Cs2SmYS4 (P2/m) by r2SCAN+rVV10 shifted to the HSE06 gap => index of refraction at 589 nm for light polarized perpendicular to the ab-plane 2.23, index of refraction along b at a wavelength of 589 nm 2.30, refractive index along the a axis at 589 nm 2.30
MgZrTeO6 (P-31c) by r2SCAN shifted to the HSE06 gap => index of refraction at 589 nm for light polarized perpendicular to the c-axis 1.99, index of refraction along c at a wavelength of 589 nm 1.85
nickel diarsenate (#1) by r2SCAN+U shifted to the HSE06 gap => principal refractive index at 589 nm (35° from b) 1.88, RI at 589 nm (17° from the c axis) 1.90, refractive index at 589 nm in a direction 24° from the a axis 1.91
LiC$_{4}$PN$_{4}$F$_{2}$ (#57) by r2SCAN shifted to the HSE06 gap => refractive index along the a axis at 589 nm 1.53, index of refraction along b at a wavelength of 589 nm 1.60, index of refraction along c at a wavelength of 589 nm 1.54
Ba$_{3}$Y$_{2}$O$_{5}$Br$_{2}$ (#139) by r2SCAN shifted to the HSE06 gap => index of refraction at 589 nm for light polarized perpendicular to the c-axis 1.93, index of refraction along c at a wavelength of 589 nm 1.94
cesium lithium vanadium sulfide (Cs$_{2}$LiVS$_{4}$) (#70) by r2SCAN+rVV10 shifted to the HSE06 gap => refractive index along the a axis at 589 nm 2.39, index of refraction along b at a wavelength of 589 nm 2.30, index of refraction along c at a wavelength of 589 nm 2.26
α-trigermanium tetranitride by r2SCAN shifted to the HSE06 gap => index of refraction at 589 nm for light polarized perpendicular to the c-axis 2.14, index of refraction along c at a wavelength of 589 nm 2.13 [expt.: Ge3N4 (Fd-3m): refractive index = 2.4 (Brillouin scattering combined with laser ultrasonics)]
C$_{10}$H$_{8}$N$_{2}$O$_{4}$S (#2) by r2SCAN+rVV10 shifted to the HSE06 gap => refractive index at 589 nm in a direction 32° from the a axis 1.56, refractive index at 589 nm in a direction 61° from the a axis 1.95, RI at 589 nm (21° from the c axis) 2.36
CuSn(SO$_{4}$)$_{2}$ (#2) by r2SCAN shifted to the HSE06 gap => principal refractive index at 589 nm (51° from b) 1.79, RI at 589 nm (52° from the c axis) 1.86, refractive index at 589 nm in a direction 24° from the a axis 1.90
cadmium aluminum neptunium oxide (CdAlNpO$_{6}$) (#163) by r2SCAN shifted to the HSE06 gap => index of refraction at 589 nm for light polarized perpendicular to the c-axis 2.36, index of refraction along c at a wavelength of 589 nm 2.15
Cs2KTiF6 (Immm) by r2SCAN+U shifted to the HSE06 gap => refractive index along the a axis at 589 nm 1.52, index of refraction along b at a wavelength of 589 nm 1.52, index of refraction along c at a wavelength of 589 nm 1.51
copper aluminum zirconium sulfide (CuAlZrS$_{4}$) (#74) by r2SCAN shifted to the HSE06 gap => refractive index along the a axis at 589 nm 2.86, index of refraction along b at a wavelength of 589 nm 3.28, index of refraction along c at a wavelength of 589 nm 3.26
cesium lanthanum yttrium sulfide (Cs$_{4}$La$_{3}$YS$_{8}$) (#166) by r2SCAN+rVV10 shifted to the HSE06 gap => index of refraction at 589 nm for light polarized perpendicular to the c-axis 2.28, index of refraction along c at a wavelength of 589 nm 2.19
Sm2SCl4 (C2/c) by r2SCAN shifted to the HSE06 gap => index of refraction along b at a wavelength of 589 nm 2.08, refractive index along the a axis at 589 nm 2.11, index of refraction at 589 nm for light polarized perpendicular to the ab-plane 2.15
CsNaMnBr4 (P21/m) by r2SCAN+U+rVV10 shifted to the HSE06 gap => index of refraction along b at a wavelength of 589 nm 1.75, refractive index along the a axis at 589 nm 1.76, index of refraction at 589 nm for light polarized perpendicular to the ab-plane 1.78
Sr4N2S (Cmcm) by r2SCAN shifted to the HSE06 gap => refractive index along the a axis at 589 nm 2.58, index of refraction along b at a wavelength of 589 nm 2.77, index of refraction along c at a wavelength of 589 nm 3.03
YbZrSi$_{2}$O$_{7}$ (#5) by r2SCAN shifted to the HSE06 gap => index of refraction at 589 nm for light polarized perpendicular to the ab-plane 1.98, refractive index along the a axis at 589 nm 2.91, index of refraction along b at a wavelength of 589 nm 3.37
MgGeSiO$_{5}$ (#15) by r2SCAN shifted to the HSE06 gap => refractive index at 589 nm in a direction 42° from the a axis 1.69, RI at 589 nm (14° from the c axis) 1.70, index of refraction along b at a wavelength of 589 nm 1.71
Ca$_{2}$FeAl$_{2}$Si$_{3}$O$_{13}$ (#11) by r2SCAN+U shifted to the HSE06 gap => refractive index at 589 nm in a direction 14° from the a axis 1.82, RI at 589 nm (31° from the c axis) 1.90, principal refractive index at 589 nm (28° from b) 1.97
potassium thallium vanadium selenide (KTl$_{2}$VSe$_{4}$) (#121) by r2SCAN+rVV10 shifted to the HSE06 gap => index of refraction at 589 nm for light polarized perpendicular to the c-axis 3.58, index of refraction along c at a wavelength of 589 nm 2.88
C$_{30}$H$_{24}$N$_{4}$ (#2) by r2SCAN+rVV10 shifted to the HSE06 gap => principal refractive index at 589 nm (27° from b) 1.89, refractive index at 589 nm in a direction 19° from the a axis 2.06, RI at 589 nm (29° from the c axis) 2.15
cesium potassium cobalt bromide (CsKCo$_{2}$Br$_{8}$) (#2) by r2SCAN+U+rVV10 shifted to the HSE06 gap => refractive index at 589 nm in a direction 54° from the a axis 2.29, refractive index at 589 nm in a direction 40° from the a axis 2.44, RI at 589 nm (37° from the c axis) 2.45
rubidium iron protactinium oxide (RbFePaO$_{4}$) (#74) by r2SCAN+U shifted to the HSE06 gap => refractive index along the a axis at 589 nm 2.00, index of refraction along b at a wavelength of 589 nm 1.88, index of refraction along c at a wavelength of 589 nm 2.02
Cs3Pu2Cl8 (P-1) by r2SCAN+rVV10 shifted to the HSE06 gap => refractive index at 589 nm in a direction 41° from the a axis 1.64, principal refractive index at 589 nm (43° from b) 1.81, RI at 589 nm (44° from the c axis) 1.83
potassium thorium vanadium oxide (KTh$_{2}$V$_{3}$O$_{12}$) (#15) by r2SCAN shifted to the HSE06 gap => RI at 589 nm (35° from the c axis) 1.99, index of refraction along b at a wavelength of 589 nm 2.09, refractive index at 589 nm in a direction 46° from the a axis 2.12
AgW2O2F9 (P2/c) by r2SCAN+rVV10 shifted to the HSE06 gap => refractive index at 589 nm in a direction 5° from the a axis 1.69, index of refraction along b at a wavelength of 589 nm 1.71, n(589 nm) nearly ⊥ ab 1.81
Li$_{2}$BaPH (#63) by r2SCAN shifted to the HSE06 gap => refractive index along the a axis at 589 nm 2.76, index of refraction along b at a wavelength of 589 nm 3.01, index of refraction along c at a wavelength of 589 nm 2.91
Li2CaThS4 (P2/m) by r2SCAN shifted to the HSE06 gap => refractive index at 589 nm in a direction 43° from the a axis 2.33, index of refraction along b at a wavelength of 589 nm 2.42, RI at 589 nm (24° from the c axis) 2.43
C15H14BrNO3 (P-1) by r2SCAN+rVV10 shifted to the HSE06 gap => refractive index at 589 nm in a direction 31° from the a axis 1.57, principal refractive index at 589 nm (33° from b) 1.97, RI at 589 nm (28° from the c axis) 2.13
potassium manganese fluoride (K$_{4}$Mn$_{3}$F$_{12}$) (#141) by r2SCAN+U shifted to the HSE06 gap => index of refraction at 589 nm for light polarized perpendicular to the c-axis 1.49, index of refraction along c at a wavelength of 589 nm 1.68
lanthanum yttrium titanium oxide (LaYTi$_{2}$O$_{6}$) (#26) by r2SCAN+U shifted to the HSE06 gap => refractive index along the a axis at 589 nm 2.34, index of refraction along b at a wavelength of 589 nm 2.57, index of refraction along c at a wavelength of 589 nm 2.62
sodium lithium titanium nitride (NaLiTiN$_{2}$) (#12) by r2SCAN shifted to the HSE06 gap => refractive index at 589 nm in a direction 4° from the a axis 2.24, n(589 nm) nearly ⊥ ab 2.42, index of refraction along b at a wavelength of 589 nm 2.51